[r2SCAN+rVV10] Pb₂PdBr₆ (P2₁/c, No. 14): vibrational entropy (50 K) = 99.9 J/(mol K), vibrational entropy (100 K) = 210.6 J/(mol K), vibrational entropy (200 K) = 351.0 J/(mol K), vibrational entropy (298 K) = 437.4 J/(mol K), vibrational entropy (600 K) = 592.2 J/(mol K), vibrational entropy (1000 K) = 706.5 J/(mol K)
[r2SCAN+U] GaMoO₄ (I4₁md, No. 109): vibrational entropy (50 K) = 3.6 J/(mol K), vibrational entropy (100 K) = 18.6 J/(mol K), vibrational entropy (200 K) = 60.6 J/(mol K), vibrational entropy (298 K) = 99.6 J/(mol K), vibrational entropy (600 K) = 187.2 J/(mol K), vibrational entropy (1000 K) = 259.2 J/(mol K)
[r2SCAN] K₂MgRuH₆ (P3̄m1, No. 164): vibrational entropy (50 K) = 20 J/(mol K), vibrational entropy (100 K) = 59 J/(mol K), vibrational entropy (200 K) = 120 J/(mol K), vibrational entropy (298 K) = 168 J/(mol K), vibrational entropy (600 K) = 282 J/(mol K), vibrational entropy (1000 K) = 389 J/(mol K)
[r2SCAN] BaZnV₂O₇ (P2₁/c, No. 14): vibrational entropy (50 K) = 29 J/(mol K), vibrational entropy (100 K) = 80 J/(mol K), vibrational entropy (200 K) = 176 J/(mol K), vibrational entropy (298 K) = 252 J/(mol K), vibrational entropy (600 K) = 412 J/(mol K), vibrational entropy (1000 K) = 544 J/(mol K)
[r2SCAN+rVV10] HgC4N2H4Cl2 (Imma): vibrational entropy (50 K) = 43 J/(mol K), vibrational entropy (100 K) = 99 J/(mol K), vibrational entropy (200 K) = 179 J/(mol K), vibrational entropy (298 K) = 237 J/(mol K), vibrational entropy (600 K) = 372 J/(mol K), vibrational entropy (1000 K) = 499 J/(mol K)
[r2SCAN+rVV10] Ca5Al2Sb6 (Pbam): vibrational entropy (50 K) = 64 J/(mol K), vibrational entropy (100 K) = 183 J/(mol K), vibrational entropy (200 K) = 365 J/(mol K), vibrational entropy (298 K) = 485 J/(mol K), vibrational entropy (600 K) = 706 J/(mol K), vibrational entropy (1000 K) = 870 J/(mol K)
[r2SCAN] Ag₂CuTaS₄ (Pmn2₁, No. 31): vibrational entropy (50 K) = 61.6 J/(mol K), vibrational entropy (100 K) = 129.6 J/(mol K), vibrational entropy (200 K) = 232.0 J/(mol K), vibrational entropy (298 K) = 302.4 J/(mol K), vibrational entropy (600 K) = 435.2 J/(mol K), vibrational entropy (1000 K) = 536.0 J/(mol K)
[r2SCAN+U+rVV10] V(BF₄)₂ (C2/m, No. 12): vibrational entropy (50 K) = 24 J/(mol K), vibrational entropy (100 K) = 68 J/(mol K), vibrational entropy (200 K) = 150 J/(mol K), vibrational entropy (298 K) = 216 J/(mol K), vibrational entropy (600 K) = 366 J/(mol K), vibrational entropy (1000 K) = 495 J/(mol K)
[r2SCAN+rVV10] Ba₈Te₄Se₃S (R3̄m, No. 166): vibrational entropy (50 K) = 138 J/(mol K), vibrational entropy (100 K) = 341 J/(mol K), vibrational entropy (200 K) = 594 J/(mol K), vibrational entropy (298 K) = 749 J/(mol K), vibrational entropy (600 K) = 1026 J/(mol K), vibrational entropy (1000 K) = 1229 J/(mol K)
[r2SCAN] Ti6Ge5 (Ibam): vibrational entropy (50 K) = 18 J/(mol K), vibrational entropy (100 K) = 84 J/(mol K), vibrational entropy (200 K) = 216 J/(mol K), vibrational entropy (298 K) = 312 J/(mol K), vibrational entropy (600 K) = 495 J/(mol K), vibrational entropy (1000 K) = 632 J/(mol K)
[r2SCAN] KNO₂ (Cm, No. 8): vibrational entropy (50 K) = 19.2 J/(mol K), vibrational entropy (100 K) = 51.2 J/(mol K), vibrational entropy (200 K) = 96.4 J/(mol K), vibrational entropy (298 K) = 125.6 J/(mol K), vibrational entropy (600 K) = 183.2 J/(mol K), vibrational entropy (1000 K) = 230.0 J/(mol K) [measured: KNO2 (rhombic): standard entropy = 36.35 cal/(mol K) (298 K)]
[r2SCAN+rVV10] In₃AlSb₄ (I4̄2m, No. 121): vibrational entropy (50 K) = 60.0 J/(mol K), vibrational entropy (100 K) = 138.4 J/(mol K), vibrational entropy (200 K) = 252.0 J/(mol K), vibrational entropy (298 K) = 326.4 J/(mol K), vibrational entropy (600 K) = 462.4 J/(mol K), vibrational entropy (1000 K) = 563.2 J/(mol K)
[r2SCAN+U+rVV10] (VO)₂F₄·3H₂O (C2/c, No. 15): vibrational entropy (50 K) = 17 J/(mol K), vibrational entropy (100 K) = 63 J/(mol K), vibrational entropy (200 K) = 168 J/(mol K), vibrational entropy (298 K) = 257 J/(mol K), vibrational entropy (600 K) = 459 J/(mol K), vibrational entropy (1000 K) = 634 J/(mol K)
[r2SCAN] AgSCN (C2/c, No. 15): vibrational entropy (50 K) = 27.6 J/(mol K), vibrational entropy (100 K) = 56.8 J/(mol K), vibrational entropy (200 K) = 98.8 J/(mol K), vibrational entropy (298 K) = 128.8 J/(mol K), vibrational entropy (600 K) = 187.2 J/(mol K), vibrational entropy (1000 K) = 233.6 J/(mol K) [measured: standard entropy = 131 J/(mol K) (298 K)]
[r2SCAN] AlF₃ (Im3̄, No. 204): vibrational entropy (50 K) = 2.4 J/(mol K), vibrational entropy (100 K) = 12.4 J/(mol K), vibrational entropy (200 K) = 40.4 J/(mol K), vibrational entropy (298 K) = 66.8 J/(mol K), vibrational entropy (600 K) = 125.6 J/(mol K), vibrational entropy (1000 K) = 174.0 J/(mol K) [measured: AlF3 (hexagonal, R-3c): standard entropy = 66.4 J/(mol K) (298 K)]
[r2SCAN] SrAlSiH (P3m1, No. 156): vibrational entropy (50 K) = 7.6 J/(mol K), vibrational entropy (100 K) = 27.2 J/(mol K), vibrational entropy (200 K) = 62.4 J/(mol K), vibrational entropy (298 K) = 89.2 J/(mol K), vibrational entropy (600 K) = 145.6 J/(mol K), vibrational entropy (1000 K) = 192.8 J/(mol K)
[r2SCAN+U] LaCrSbO6 (Cc): vibrational entropy (50 K) = 14.4 J/(mol K), vibrational entropy (100 K) = 45.9 J/(mol K), vibrational entropy (200 K) = 113.4 J/(mol K), vibrational entropy (298 K) = 173.7 J/(mol K), vibrational entropy (600 K) = 306.9 J/(mol K), vibrational entropy (1000 K) = 415.8 J/(mol K)
[r2SCAN] Ba₂ScVO₆ (Fm3̄m, No. 225): vibrational entropy (50 K) = 17 J/(mol K), vibrational entropy (100 K) = 61 J/(mol K), vibrational entropy (200 K) = 152 J/(mol K), vibrational entropy (298 K) = 227 J/(mol K), vibrational entropy (600 K) = 383 J/(mol K), vibrational entropy (1000 K) = 506 J/(mol K)
[r2SCAN+rVV10] Sr₆TeSe₅ (C2/m, No. 12): vibrational entropy (50 K) = 66 J/(mol K), vibrational entropy (100 K) = 197 J/(mol K), vibrational entropy (200 K) = 379 J/(mol K), vibrational entropy (298 K) = 493 J/(mol K), vibrational entropy (600 K) = 700 J/(mol K), vibrational entropy (1000 K) = 852 J/(mol K)
[r2SCAN+rVV10] Cs₂Ni₃S₄ (P6₃/mmc, No. 194): vibrational entropy (50 K) = 43.2 J/(mol K), vibrational entropy (100 K) = 108.0 J/(mol K), vibrational entropy (200 K) = 214.2 J/(mol K), vibrational entropy (298 K) = 291.6 J/(mol K), vibrational entropy (600 K) = 440.1 J/(mol K), vibrational entropy (1000 K) = 553.5 J/(mol K)
[r2SCAN] CaYbH₂Cl₂ (P4mm, No. 99): vibrational entropy (50 K) = 15.6 J/(mol K), vibrational entropy (100 K) = 51.0 J/(mol K), vibrational entropy (200 K) = 106.8 J/(mol K), vibrational entropy (298 K) = 146.4 J/(mol K), vibrational entropy (600 K) = 229.8 J/(mol K), vibrational entropy (1000 K) = 300.0 J/(mol K)
[r2SCAN+U] hexagonal TlNiF₃ (P6₃/mmc, No. 194): vibrational entropy (50 K) = 23.5 J/(mol K), vibrational entropy (100 K) = 58.5 J/(mol K), vibrational entropy (200 K) = 117.5 J/(mol K), vibrational entropy (298 K) = 160.0 J/(mol K), vibrational entropy (600 K) = 242.0 J/(mol K), vibrational entropy (1000 K) = 305.0 J/(mol K)
[r2SCAN] BaSr₄Au₂O₈ (I4/mmm, No. 139): vibrational entropy (50 K) = 42 J/(mol K), vibrational entropy (100 K) = 128 J/(mol K), vibrational entropy (200 K) = 284 J/(mol K), vibrational entropy (298 K) = 402 J/(mol K), vibrational entropy (600 K) = 640 J/(mol K), vibrational entropy (1000 K) = 826 J/(mol K)
[r2SCAN] β-Li₃PO₄: vibrational entropy (50 K) = 3.2 J/(mol K), vibrational entropy (100 K) = 16.8 J/(mol K), vibrational entropy (200 K) = 59.2 J/(mol K), vibrational entropy (298 K) = 103.2 J/(mol K), vibrational entropy (600 K) = 210.4 J/(mol K), vibrational entropy (1000 K) = 303.2 J/(mol K) [measured: Li3PO4 (orthorhombic): standard entropy = 105 J/(mol K)]
[r2SCAN] chlorothionite (K₂Cu(SO₄)Cl₂): vibrational entropy (50 K) = 39 J/(mol K), vibrational entropy (100 K) = 105 J/(mol K), vibrational entropy (200 K) = 208 J/(mol K), vibrational entropy (298 K) = 281 J/(mol K), vibrational entropy (600 K) = 431 J/(mol K), vibrational entropy (1000 K) = 551 J/(mol K)
[r2SCAN+rVV10] ScP₂S₆ (R3, No. 146): vibrational entropy (50 K) = 24.3 J/(mol K), vibrational entropy (100 K) = 76.5 J/(mol K), vibrational entropy (200 K) = 171.9 J/(mol K), vibrational entropy (298 K) = 243.9 J/(mol K), vibrational entropy (600 K) = 387.9 J/(mol K), vibrational entropy (1000 K) = 499.5 J/(mol K)
[r2SCAN] Cu₄HfS₄ (I4̄2m, No. 121): vibrational entropy (50 K) = 38.7 J/(mol K), vibrational entropy (100 K) = 111.6 J/(mol K), vibrational entropy (200 K) = 226.8 J/(mol K), vibrational entropy (298 K) = 306.9 J/(mol K), vibrational entropy (600 K) = 456.3 J/(mol K), vibrational entropy (1000 K) = 569.7 J/(mol K)
[r2SCAN] NaNdS₂ (R3̄m, No. 166): vibrational entropy (50 K) = 12.8 J/(mol K), vibrational entropy (100 K) = 43.2 J/(mol K), vibrational entropy (200 K) = 96.0 J/(mol K), vibrational entropy (298 K) = 132.4 J/(mol K), vibrational entropy (600 K) = 199.6 J/(mol K), vibrational entropy (1000 K) = 250.0 J/(mol K)
[r2SCAN] YCuSnSe3 (P21/m): vibrational entropy (50 K) = 40.8 J/(mol K), vibrational entropy (100 K) = 104.4 J/(mol K), vibrational entropy (200 K) = 193.8 J/(mol K), vibrational entropy (298 K) = 250.8 J/(mol K), vibrational entropy (600 K) = 353.4 J/(mol K), vibrational entropy (1000 K) = 429.6 J/(mol K)
[r2SCAN] Ag₂F₅ (P1̄, No. 2): vibrational entropy (50 K) = 25.9 J/(mol K), vibrational entropy (100 K) = 70.7 J/(mol K), vibrational entropy (200 K) = 147.0 J/(mol K), vibrational entropy (298 K) = 203.7 J/(mol K), vibrational entropy (600 K) = 316.4 J/(mol K), vibrational entropy (1000 K) = 403.9 J/(mol K)
[r2SCAN] Zr₅Te₄ (I4/m, No. 87): vibrational entropy (50 K) = 36.9 J/(mol K), vibrational entropy (100 K) = 119.7 J/(mol K), vibrational entropy (200 K) = 248.4 J/(mol K), vibrational entropy (298 K) = 332.1 J/(mol K), vibrational entropy (600 K) = 486.0 J/(mol K), vibrational entropy (1000 K) = 599.4 J/(mol K) [measured: standard entropy = 330 J/(mol K) (298.15 K, adiabatic calorimetry)]
[r2SCAN] BaLaON (Pca21): vibrational entropy (50 K) = 17.2 J/(mol K), vibrational entropy (100 K) = 46.0 J/(mol K), vibrational entropy (200 K) = 93.2 J/(mol K), vibrational entropy (298 K) = 127.6 J/(mol K), vibrational entropy (600 K) = 193.2 J/(mol K), vibrational entropy (1000 K) = 243.2 J/(mol K)